Calculated properties

compound & space group & system & method & result & experimental value \\
\hline
YGaCO & R-3m, No. 166 & -4.5% uniaxial deformation along [1-100], cell otherwise fixed & rev-vdW-DF2 & calculated lowest direct bandgap 1.505 eV & - \\
Pb4Se3Te & Imm2 & - & HSE06 & calculated lowest direct bandgap 1.385 eV & - \\
sodium yttrium oxide & R-3m, No. 166 & - & SCAN0 & calculated lowest direct bandgap 7.223 eV & - \\
hexagonal La2O2S & P-3m1 & -1% uniaxial strain along [1-100] & HSE06 & calculated lowest direct bandgap 4.376 eV & - \\
gallium monoxide & Imm2, No. 44 & -1% uniaxial deformation along [010] & HSE06 & calculated lowest direct bandgap 2.851 eV & - \\
FeTeSe & Pmn2$_1$, No. 31 & - & mTASK & calculated lowest direct bandgap 1.290 eV & - \\
Al$_{2}$GaInP$_{2}$Sb$_{2}$ & P2, No. 3 & - & r2SCAN & calculated lowest direct bandgap 0.667 eV & - \\
Ca2LaTaO6 & R-3 & -0.8% biaxial strain in the (0001) plane & PBEsol & calculated lowest direct bandgap 4.206 eV & - \\
Na2TiN2 & P-3m1 & on the lattice of Cu2TiN2 & HISS & calculated lowest direct bandgap 1.417 eV; Voigt-Reuss-Hill Poisson ratio ν$_{VRH}$ 0.263; longitudinal wave speed c$_L$ in a polycrystal 7.805 km s⁻¹; transverse wave speed c$_T$ in a polycrystalline solid 4.426 km s⁻¹; Θ$_D$ (elastic) 678.2 K & - \\
BiAs7S12 & Pm & +0.8% biaxial strain in the (010) plane & HSE06+D3(BJ) & calculated lowest direct bandgap 1.692 eV & - \\
BiGaO$_2$S & P4mm, No. 99 & - & HSE06 & calculated lowest direct bandgap 3.436 eV; hole eff. mass (directional harmonic avg.) 0.690 m_0 & - \\
BaMgO$_2$ & P3$_1$21, No. 152 & - & HSE06 & calculated lowest direct bandgap 4.895 eV & - \\
cesium hexafluorobromate & R-3m, No. 166 & - & PBEsol+D3(BJ) & calculated lowest direct bandgap 4.135 eV & - \\
rutile tin dioxide & - & shear strain of +1.2% between the [001] and [110] directions & HISS & calculated lowest direct bandgap 4.387 eV; total energy per atom referenced to zero strain 0.592 meV atom⁻¹; shear stress 1.344 GPa & unstrained SnO2 (P42/mnm): band gap = 3.47 eV (298 K) \\
Cd$_3$HgS$_4$ & Amm2, No. 38 & - & r2SCAN & calculated lowest direct bandgap 1.143 eV & - \\
SbGaS$_2$Se & Cm, No. 8 & - & HSE06 & calculated lowest direct bandgap 1.700 eV & - \\
Cd$_4$Zn$_4$Se$_7$Te & Pmm2, No. 25 & - & r2SCAN & calculated lowest direct bandgap 1.111 eV & - \\
CdZnO2 & Pna21 & - & HSEsol & calculated lowest direct bandgap 1.507 eV & - \\
NaNbO$_2$ & P-6m2, No. 187 & - & LAK & calculated lowest direct bandgap 1.925 eV & - \\
CdHgZn$_4$Te$_6$ & P3m1, No. 156 & - & WC & calculated lowest direct bandgap 0.274 eV & - \\
barium hafnium sulfide & Cmmm, No. 65 & - & LDA & calculated lowest direct bandgap 0.759 eV & - \\
Li$_2$CdTe$_2$ & P2$_1$/m, No. 11 & P = 0.5 GPa & PBE0 & calculated lowest direct bandgap 2.004 eV & - \\
W2Mo2Se3Te5 & Cm & at 2 GPa & GW (G0W0 from r2SCAN) & calculated lowest direct bandgap 1.377 eV & - \\
lithium orthovanadate & P2/c, No. 13 & -3% uniaxial deformation along [010], cell otherwise fixed & sX-LDA & calculated lowest direct bandgap 3.942 eV & unstrained Li3VO4 (Pmn21): optical gap = 3.87 eV (single crystal, UV-visible transmission edge) \\
Cs$_4$Ge$_2$Cl$_4$IBr$_3$ & Amm2, No. 38 & - & DD-RSH-CAM & calculated lowest direct bandgap 2.985 eV; median ħω of optical transitions 7.979 eV & - \\
Ge$_2$BiSbSe$_5$ & R3m, No. 160 & - & MVS & calculated lowest direct bandgap 0.234 eV & - \\
Pb$_3$SiO$_8$ & Cmmm, No. 65 & in the Sn$_3$SiO$_8$ lattice & HSE06 & calculated lowest direct bandgap 1.712 eV & - \\
RhTeBr & C2/m, No. 12 & - & HSE06+D3(BJ) & calculated lowest direct bandgap 1.484 eV & - \\
skippenite (Bi$_2$Se$_2$Te) & - & - & HSE06+D3(BJ) & calculated lowest direct bandgap 1.037 eV & Bi2Se2Te (alloy, R-3m): band gap = 0.25 eV (ARPES at 10-80 K) \\
GaSiO3 & P-31m & +2.25% shear strain between [1-100] and [0001] & GW (G0W0 from HSE06) & calculated lowest direct bandgap 7.024 eV & - \\
Hf$_2$Ti$_2$SSe$_7$ & P3m1, No. 156 & - & HSE06+D3(BJ) & calculated lowest direct bandgap 0.666 eV & - \\
KNaPH & P3m1 & - & BEEF-vdW & calculated lowest direct bandgap 1.295 eV & - \\